First-principles data

formula & symmetry & system & theory & remark & result & experiment \\
\hline
fergusonite gadolinium orthotantalate & C2/c, no. 15 & (110) slab, GdO termination above O, from the bulk band edges & DFT-r2SCAN & - & surface ionization potential 5.55 eV & - \\
t-CPPD (Ca$_2$P$_2$O$_7$·2H$_2$O) & - & - & DFT-r2SCAN & - & electron effective mass m$_e$* at 13° to [011] 0.51 m_0; electron effective mass m$_e$* at 20° to [01−1] 0.55 m_0; electron effective mass m* along a direction tilted 19° from the reciprocal axis a* 0.59 m_0 & - \\
hexagonal Hf$_6$GeSb$_2$ & P-62m, no. 189 & - & DFT-r2SCAN & - & L* value 82; CIELAB red-green coordinate a* -6; b* 13; metric chroma C*$_{ab}$ 14 & - \\
orthorhombic Ga$_3$WN$_5$ & Cmc2$_1$, no. 36 & - & DFT-r2SCAN & - & E$_{form}$ -0.45 eV atom⁻¹ & - \\
monoclinic Sr$_2$SbSnBi & P2$_1$/m, no. 11 & - & PET-MAD-S 1.6 (machine-learned potential) & - & volume 37.5 Å³ per atom & - \\
alpha-Zr$_2$N$_2$S & - & - & r2SCAN + spin-orbit coupling & The undoped crystal's own electrons and holes change the coefficient by 10 μV/K or more up to 10¹⁸ per cm³ at 900 K, and the second set's often at heavier doping and lower temperature too. Those values hang on the gap, and on giving electrons and holes the same relaxation time. r2SCAN usually makes a gap too narrow. HSE06 gives these bands a gap of 1.42 eV & intrinsic Seebeck coefficient at 600 K -125 μV K⁻¹; intrinsic Seebeck coefficient at 900 K -119 μV K⁻¹ & - \\
trigonal NiIrTeO$_6$ & P-31c, no. 163 & - & r2SCAN+U & - & vibrational Helmholtz free energy at 50 K 70 meV per atom; vibrational Helmholtz free energy at 100 K 69 meV per atom; vibrational Helmholtz free energy at 200 K 61 meV per atom; vibrational Helmholtz free energy at 298 K 46 meV per atom; vibrational Helmholtz free energy at 600 K -35 meV per atom; vibrational Helmholtz free energy at 1000 K -198 meV per atom & - \\
tetragonal Nb$_5$Se$_4$ & I4/m, no. 87 & on the lattice of Hf5Se4 & SevenNet-l3i5 (machine-learned potential) & - & C$_{44}$ 37.66 GPa; Poisson's ratio from the Hill-averaged bulk and shear moduli 0.188; longitudinal sound speed in the polycrystalline material 3.256 km/s; shear sound speed (polycrystalline) 2.018 km/s; elastic Debye temperature θ$_D$ 236.9 K & unstrained Nb5Se4 (I4/m): Debye temperature = 298 K (polycrystal, calorimetric, low-temperature heat capacity) \\
C24H22Cu2I2N4 & P-1 & - & r2SCAN+rVV10 shifted to the HSE06 gap & - & long-wavelength limit of the optical refractive index n$_∞$ 1.87; electronic contribution to the dielectric constant 3.50; optical constant n at 589 nm 1.92; double refraction at long wavelengths 0.262; optical birefringence at 589 nm 0.294; Abbe number V$_d$ 23 & - \\
cubic In$_2$Ge & Fm-3m, no. 225 & - & SCAN & - & calculated E$_{gap}$ 0.00 eV & - \\
orthorhombic Sc$_2$HfPd$_5$ & Pbam, no. 55 & - & DFT-r2SCAN & - & ω$_p$ 3.70 eV; v$_F$,rms 4.16 ×10⁵ m/s; ρλ 16.0 ×10⁻¹⁶ Ω m²; smallest principal plasma frequency 3.30 eV; largest principal value of ω$_p$ 3.91 eV; ρλ along the most favorable axis 14.7 ×10⁻¹⁶ Ω m² & - \\
cubic ScPb$_3$ & Pm-3m, no. 221 & - & r2SCAN, with independent particles & - & 365 nm k value of the film 3.57; index of refraction of the film at 365 nm 1.74 & - \\
tetragonal La$_2$ScCu$_3$Ge$_4$ & P-4m2, no. 115 & - & DFT-r2SCAN & - & ω$_p$ 2.30 eV; v$_F$,rms 5.00 ×10⁵ m/s; ρλ 55.6 ×10⁻¹⁶ Ω m²; smallest principal plasma frequency 0.90 eV; largest principal value of ω$_p$ 2.74 eV; ρλ along the most favorable axis 41.7 ×10⁻¹⁶ Ω m² & - \\
orthorhombic ZnIn$_2$HfN$_4$ & Pmn2$_1$, no. 31 & - & r2SCAN+rVV10 & - & E$_{form}$ -0.63 eV atom⁻¹ & - \\
KNb$_{0.75}$Ta$_{0.25}$O$_3$/BiInO$_3$ interface, pseudomorphic on BiInO$_3$(001) & - & - & a dielectric-dependent hybrid + spin-orbit coupling & - & valence band offset ΔE$_v$ (positive if lower in BiInO$_3$) -0.337 eV; calculated E$_g$(KNb0.75Ta0.25O3) 2.824 eV; calculated E$_g$(BiInO$_3$) 3.432 eV & - \\
HgTl2Pb2 & I4/mmm & - & DFT-r2SCAN & - & Re(ε) at 633 nm -22; imaginary part of the dielectric constant at a wavelength of 633 nm 26 & - \\
triclinic La$_4$Zr$_3$O$_{12}$ & P1, no. 1 & lanthanum self-interstitial (La$_{\mathrm{i}}$) & DFT-HSE06 & - & transition level ε(1-/0) measured from the VBM 4.84 eV; transition level ε(1-/0) measured down from the CBM 0.63 eV; transition level ε(2-/1-) measured from the VBM 5.10 eV; transition level ε(2-/1-) measured down from the CBM 0.37 eV; transition level ε(3-/2-) measured from the VBM 5.25 eV; transition level ε(3-/2-) measured down from the CBM 0.23 eV & - \\
half-Heusler MnPtSb & - & (110) slab, MnPtSb termination above MnPtSb & DFT-r2SCAN & - & outward relaxation of surface Mn atoms relative to the slab center -0.12 Å; outward relaxation of surface Pt atoms relative to the slab center -0.18 Å; outward relaxation of surface Sb atoms relative to the slab center 0.16 Å & - \\
tetragonal V$_2$Ni$_6$Cu & P4$_2$/mnm, no. 136 & - & DFT-r2SCAN & - & Cu quadrupolar coupling constant C$_Q$ (absolute value) 15.7 MHz; highest pure quadrupole resonance frequency of copper 7.90 MHz & - \\
C2H4Sb4 & P21/c & +2% biaxial strain in the (010) plane & r2SCAN+D3(BJ) & - & volume 18.3 Å³ per atom & - \\
Cr4CoRh & Pmma & 2 + 2 superlattice & DFT-r2SCAN & doubtful: the cells may be in different spin or electronic states, so their differences needn't come from the stated change & volumetric mass density 8.616 g cm⁻³; average distance from Co to its 16 nearest neighbors 2.750 Å & - \\
monoclinic TlSr$_2$SbO$_6$ & P2$_1$/c, no. 14 & - & DFT-r2SCAN & - & E$_{form}$ -2.13 eV atom⁻¹ & - \\
CaV2O6 & C2/m & N on O's site, site 4i at 0.25 0 0.4, in the growth that favours it most & r2SCAN with HSE06 band edges & further charges may be stable & defect formation energy with E$_F$ halfway between the VBM and CBM 4.03 eV & - \\
monoclinic BaPt$_2$Si$_2$ & C2/c, no. 15 & - & DFT-r2SCAN & - & first-neighbor distance r(Pt–Si) 2.35 Å; first-neighbor distance r(Ba–Si) 3.34 Å & - \\
monoclinic BaSO$_3$ (barium sulphite) & Pm, no. 6 & - & DFT-r2SCAN & signs depend on the cell's orientation & Pockels tensor component r$_{11}$ 1.76 pm/V; Pockels tensor component r$_{62}$ -1.48 pm/V; Pockels tensor component r$_{31}$ 1.14 pm/V; Pockels tensor component r$_{53}$ 1.04 pm/V; Pockels tensor component r$_{21}$ -0.99 pm/V; Pockels tensor component r$_{13}$ -0.41 pm/V & - \\
ZnCoSnO₄ & Imma, No. 74 & - & DFT-HSE06 & - & maximum absolute local magnetic moment on Co (atomic-sphere integration) 2.62 Bohr magnetons & - \\
KTl3In2Br6 & C2/m & - & r2SCAN+rVV10 & - & electron DOS effective mass 0.84 m_0; conduction band effective density of states N$_c$ at 300 K 1.9e+19 per cm³; energy separation between the two lowest conduction bands 0.76 eV; hole effective mass 0.64 m_0; hole density-of-states effective mass 1.1 m_0; effective density of states in the valence band at 300 K 3.1e+19 per cm³ & - \\
hexagonal Ti$_2$SbN & P6$_3$/mmc, no. 194 & - & DFT-r2SCAN & - & hyperbolic window width 0.00 eV; absorptive part ε$_2$ of the interband dielectric function averaged from 800 to 2500 nm 38 & - \\
tetragonal ordered Mg$_{0.2}$Cd$_{0.8}$Te & I-4m2, no. 119 & magnesium vacancy (V$_{\mathrm{Mg}}$) & DFT-HSE06 & further charges may be stable & transition level ε(0/2+) measured from the VBM 0.32 eV; transition level ε(0/2+) measured down from the CBM 1.54 eV; transition level ε(2-/0) measured from the VBM 0.63 eV; transition level ε(2-/0) measured down from the CBM 1.23 eV & - \\
trigonal NaSnSbTe$_3$ & P3m1, no. 156 & - & r2SCAN+rVV10 & - & electron effective mass 0.21 m_0 & - \\
tetragonal NH$_4$(HCl)$_4$Cl & I4$_1$/a, no. 88 & - & r2SCAN+rVV10 & - & electron DOS effective mass 0.49 m_0; conduction band effective density of states N$_c$ at 300 K 8.7e+18 per cm³; energy separation between the two lowest conduction bands 1.15 eV; hole effective mass 6.8 m_0; hole density-of-states effective mass 11 m_0; effective density of states in the valence band at 300 K 9.7e+20 per cm³ & - \\
K₃La₂USe₆ & C2/m, No. 12 & - & r2SCAN+rVV10 & - & magnetization M 0.00 μB per atom & - \\